1. Sb4Se3 (space group R-3m, #166), at p = 1 GPa: PET-OMat-S+D3(BJ) (machine-learned potential) lowest zone-center optical phonon frequency (negative if imaginary) 39.21 cm^-1
2. Cd5STe4 (space group I-4, #82), +2.25% shear, axes [001] and [110]: hybrid DFT (HSE06) lowest zone-center optical phonon frequency (negative if imaginary) 43.56 cm^-1
3. BaMgAsF (space group P4/nmm, #129), lattice parameters set to BaMgPF values: DFT (PBEsol) lowest zone-center optical phonon frequency (negative if imaginary) 79.23 cm^-1, one-third of the trace of the high-frequency dielectric tensor 6.296, orientationally averaged refractive index in the long-wavelength limit 2.509
4. Sc2S (space group P-3m1, #164), +2.4% uniaxial deformation along [1-100]: hybrid DFT (HSE06) lowest zone-center optical phonon frequency (negative if imaginary) 178.8 cm^-1
5. Cs3RbLi2P2 (space group Pm, #6), [100] axis strained by +3%, remaining dimensions unchanged: DFT (r2SCAN) lowest zone-center optical phonon frequency (negative if imaginary) 34.52 cm^-1, one-third of the trace of the high-frequency dielectric tensor 5.441, orientationally averaged refractive index in the long-wavelength limit 2.333
6. H3OI (space group R3m, #160), lattice parameters set to H3OBr values: HSE06+D3 lowest zone-center optical phonon frequency (negative if imaginary) 190.2 cm^-1
7. K2Li4LaAcAs4 (space group C2/m), +1% biaxial strain in the (001) plane, other dimensions held: DFT (PBEsol) lowest zone-center optical phonon frequency (negative if imaginary) 65.65 cm^-1
8. cubic mercury(II) telluride (space group F-43m, #216), +1% isotropic strain within the (110) plane: DFT (r2SCAN) lowest zone-center optical phonon frequency (negative if imaginary) 96.49 cm^-1
9. ScZrRuFe (space group F-43m, #216): DFT (PBEsol) lowest zone-center optical phonon frequency (negative if imaginary) 183.1 cm^-1
10. CsNa2Bi (space group Pmmn, #59), [010] axis strained by -1.5%, remaining dimensions unchanged: MACE-MPA-0 (machine-learned potential) lowest zone-center optical phonon frequency (negative if imaginary) 38.09 cm^-1
11. LaWF6 (space group Fm-3m, #225), lattice parameters set to ScWF6 values: SevenNet-0 (machine-learned potential) lowest zone-center optical phonon frequency (negative if imaginary) -194.9 cm^-1
12. MnGa (space group Cmcm, #63): DFT (PBEsol) lowest zone-center optical phonon frequency (negative if imaginary) 71.63 cm^-1
13. NaScAg2Cl6 (space group R3, #146): PET-OMAD-S (machine-learned potential) lowest zone-center optical phonon frequency (negative if imaginary) 40.63 cm^-1
14. Ga2AlB2Sb5 (space group R3m, #160): PET-OMat-S (machine-learned potential) lowest zone-center optical phonon frequency (negative if imaginary) 35.79 cm^-1
15. Cd2Ge2P3Sb (space group C2, #5): DFT (PBEsol) lowest zone-center optical phonon frequency (negative if imaginary) 48.59 cm^-1
16. La2CuZn (space group R3m, #160): vdW-DF lowest zone-center optical phonon frequency (negative if imaginary) 93.30 cm^-1
17. indium(II) telluride (InTe) (space group Fm-3m, #225), +1.2% isotropic strain within the (111) plane: DFT (r2SCAN) lowest zone-center optical phonon frequency (negative if imaginary) 76.95 cm^-1
18. Y2LuAlO6 (space group R-3, #148), +1% isotropic strain within the (10-10) plane: DFT (r2SCAN) lowest zone-center optical phonon frequency (negative if imaginary) 133.6 cm^-1, one-third of the trace of the high-frequency dielectric tensor 3.964, orientationally averaged refractive index in the long-wavelength limit 1.991
19. Sr2RuN2 (space group I4/mmm, #139): DFT (PBEsol) lowest zone-center optical phonon frequency (negative if imaginary) 107.1 cm^-1
20. BaCaAs2 (space group P-6m2, #187), -1% uniaxial deformation along [1-100]: PET-OMat-S+D3(BJ) (machine-learned potential) lowest zone-center optical phonon frequency (negative if imaginary) 85.63 cm^-1
21. LaNi2PN (space group Cmcm, #63): DFT (PBEsol) lowest zone-center optical phonon frequency (negative if imaginary) 112.0 cm^-1
22. BaCaH2O2At2 (space group Cm, #8): hybrid DFT (HSE06) lowest zone-center optical phonon frequency (negative if imaginary) 28.24 cm^-1
23. Cu6SnMoSe4S4 (space group Imm2, #44): DFT (PBEsol) lowest zone-center optical phonon frequency (negative if imaginary) 46.18 cm^-1
24. hexagonal diamond elemental silicon (space group P63/mmc, #194), +1.5% shear, axes [1-100] and [0001]: DFT (r2SCAN) lowest zone-center optical phonon frequency (negative if imaginary) 108.9 cm^-1
25. ZrSiC2 (space group R3m, #160): SevenNet-0 (machine-learned potential) lowest zone-center optical phonon frequency (negative if imaginary) 141.6 cm^-1
26. Y2CuAl (space group Fm-3m, #225): HISS lowest zone-center optical phonon frequency (negative if imaginary) 74.25 cm^-1
27. BaCaPF (space group P4/nmm, #129): DFT (r2SCAN) lowest zone-center optical phonon frequency (negative if imaginary) 42.48 cm^-1
28. Mg2Ti2Au2AgZn (space group P-4m2, #115): DFT (PBEsol) lowest zone-center optical phonon frequency (negative if imaginary) 41.44 cm^-1, ρ_ab (phonon-limited, 300 K) 25.86 micro-ohm cm, ρ_c (phonon-limited, 300 K) 28.10 micro-ohm cm, λ 0.231, 300 K electron mean free path 8.013 nm
29. NiCuIn4 (space group P4/mmm, #123), at p = 6 GPa: DFT (PBEsol) lowest zone-center optical phonon frequency (negative if imaginary) 85.48 cm^-1
30. chalcopyrite zinc tin diphosphide: DFT (PBEsol) lowest zone-center optical phonon frequency (negative if imaginary) 79.62 cm^-1, average κ_L at 300 K 38.84 W m⁻¹ K⁻¹, lattice contribution to the thermal conductivity normal to the c axis at 300 K 37.98 W m⁻¹ K⁻¹, κ_ph ∥ c at 300 K 40.55 W m⁻¹ K⁻¹, Tr(κ_L)/3 at 300 K with zero isotopic mass variance 44.89 W m⁻¹ K⁻¹; vs measured: thermal conductivity = 4.2 W/(m K) (polycrystal, 300 K, flash thermal diffusivity)
31. ScPt2Zn3 (space group P6/mmm, #191), +0.5% isotropic strain within the (0001) plane: DFT (r2SCAN) lowest zone-center optical phonon frequency (negative if imaginary) 47.14 cm^-1
32. Cs2ZnF5 (space group P4/mmm, #123), +2% (001) biaxial strain, out-of-plane dimension fixed: DFT-LDA lowest zone-center optical phonon frequency (negative if imaginary) 62.18 cm^-1